Calculated properties

When the (011) surface plane of potassium hydrogen cyanamide (space group P212121, No. 19) (H termination above NH, from the bulk band edges) is calculated with r2SCAN+rVV10, the valence band maximum below the vacuum level is 5.04 eV. When AgCuGa2O4 (space group P-6m2, No. 187) (biaxially strained by -1.2% in the (0001) plane) is calculated with PET-OMat-S (machine-learned potential), the lowest Γ-point phonon frequency excluding acoustic modes (imaginary reported as negative) is 42.29 cm-1. We ran r2SCAN on PtCrO4 (space group I41md) and found that its logarithmic volume derivative of the magnetic moment is 1.03 and its B is 252 GPa. We ran r2SCAN+rVV10 on a Mo(111) contact to monolayer InSe (remark: the sheet didn't stay whole) and found that its unrelaxed work of separation W_sep is 4.279 J m-2, its height of the monolayer above the substrate surface is 1.285 Å, its contact work function is 4.117 eV and its change in vacuum level upon adsorption of the 2D material is 1.097 eV. When ordered Hg0.5Zn0.5O (space group R-3m, No. 166) is calculated with r2SCAN, the volume is 13.4 Å3/atom. When germania (space group I-4m2, No. 119) (temperature: 300 K) is calculated with r2SCAN, the cubic-to-harmonic force ratio in percent at classical thermal displacements is 15. In the lab, ZnFe2O4 (Fd-3m) shows a density of 5.21 g/cm³ (franklinite). We ran r2SCAN on spinel ZFO (space group Fd-3m, No. 227) and found that its density is 5.36 g/cc, its E_compound − E_competing phases is 30 meV/atom and its cohesive energy (E_coh) is 4.81 eV/atom. When Sc3Zr3In (space group P63/m, No. 176) is calculated with r2SCAN, the principal EFG component V_zz at the Sc site is -2.28 ×10²¹ V/m², the Sc-site field-gradient asymmetry parameter is 0.00, the magnitude of C_Q(Sc) is 12.1 MHz, the highest Sc NQR frequency is 2.60 MHz, the principal EFG component V_zz at the Zr site is -3.41 ×10²¹ V/m² and the Zr-site field-gradient asymmetry parameter is 0.11. When BaBSe3 (space group C2/m, No. 12) is calculated with r2SCAN+rVV10, the elastic constant C11 is 49.2 GPa, the elastic constant C12 is 13.2 GPa, the elastic constant C13 is 15.9 GPa, the elastic constant C22 is 86.1 GPa, the elastic constant C23 is 21.6 GPa and the elastic constant C33 is 20.5 GPa. We ran r2SCAN+rVV10 on a NaTl-type LiGa(100)/cubic Mo3Ge(100) junction and found that its ideal work of separation (W_sep) is 3.08 J m-2, its shortest interatomic distance across the interface is 2.46 Å and its ΔΦ (LiGa relative to Mo3Ge) is -0.300 eV. We ran r2SCAN on the neutral point defect V_Si in Al4SiO8 (space group C2/m, No. 12) (Si-rich chemical potentials) and found that its unrelaxed formation energy E_f is 16.47 eV and its change in net magnetisation is 2 μB. When the point defect Hg_Al in 211 MAX phase Nb2AlC (1 out of 8) is calculated with r2SCAN, the lattice parameter a is 3.112 Å, the cell length c is 14.03 Å, the ⟨d_NN⟩ (dopant site, 12-fold coordination) is 3.019 Å and the relative variation of the volume per atom is 1.142 %. We ran r2SCAN on YCuAs2 (space group I4/mmm, No. 139) and found that its imaginary part of the interband dielectric function at 3 eV is 13 and its imaginary part of the interband dielectric function at 5 eV is 8.1. When PuWO6 (space group R-3) is calculated with HSE06, on the structure from r2SCAN+U, the high-frequency dielectric constant is 6.68. As measured, MnNi (P4/mmm) has a = 2.61, c = 3.49 Å (diffraction). When MnNi (space group P4/mmm, No. 123) is calculated with RPBE, the lattice parameter a is 2.603 Å and the cell length c is 3.596 Å. We ran r2SCAN on the 99Ru Mössbauer spectrum of Y3Sc3RuTe2 (space group P-62m, No. 189) and found that its Ru isomer shift relative to Ru metal is 0.24 mm/s, its ruthenium nuclear quadrupole coupling e²Qq is 0.65 mm/s, its principal EFG component V_zz at the Ru site is 8.36 ×10²¹ V/m² and its Ru-site field-gradient asymmetry parameter is 0.00.